{"compound": "Co4Al3Si", "space_group": "P4/mmm", "method": "GGA-PBEsol", "electron phonon coupling lambda (carriers by spin, minority)": 0.053, "transport electron phonon coupling (carriers by spin, minority)": 0.053}
{"compound": "Ca2Ni2Rh", "space_group": "Immm", "method": "r2SCAN meta-GGA", "electron phonon coupling lambda": 0.14, "three lowest branches share of lambda [%]": 32, "superconducting temperature [K]": 0.00, "superconducting temperature anisotropic [K]": 0.00, "Sommerfeld coefficient with phonon enhancement [mJ/(K² mol of formula units)]": 5.2, "states of both spins at Fermi level [per eV per atom]": 0.39}
{"compound": "TbNiC2", "space_group": "Amm2", "method": "r2SCAN meta-GGA", "electron phonon coupling lambda": 0.55, "three lowest branches share of lambda [%]": 42, "superconducting temperature without 4f moments [K]": 2.6, "superconducting temperature anisotropic without 4f moments [K]": 2.6, "superconducting temperature by McMillan's formula without 4f moments [K]": 3.2, "superconducting temperature by Allen and Dynes formula without 4f moments [K]": 3.3}
{"compound": "Li3Pb", "space_group": "Fm-3m", "method": "PBEsol with spin–orbit coupling", "electron phonon coupling lambda": 0.47, "three lowest branches share of lambda [%]": 57, "superconducting temperature [K]": 0.51, "superconducting temperature anisotropic [K]": 0.56, "superconducting temperature by McMillan's formula [K]": 0.72, "superconducting temperature by Allen and Dynes formula [K]": 0.73}
{"compound": "InTe-II", "method": "r2SCAN meta-GGA", "electron phonon coupling lambda": 0.79, "three lowest branches share of lambda [%]": 62, "superconducting temperature [K]": 3.3, "superconducting temperature anisotropic [K]": 3.4, "superconducting temperature by McMillan's formula [K]": 3.5, "superconducting temperature by Allen and Dynes formula [K]": 3.6, "lab value": "electron–phonon coupling constant 0.78 (polycrystal, by McMillan's formula, McMillan equation from Tc and calorimetric Debye temperature), superconducting temperature 3.5 K (NaCl type, high-pressure phase, approximate)"}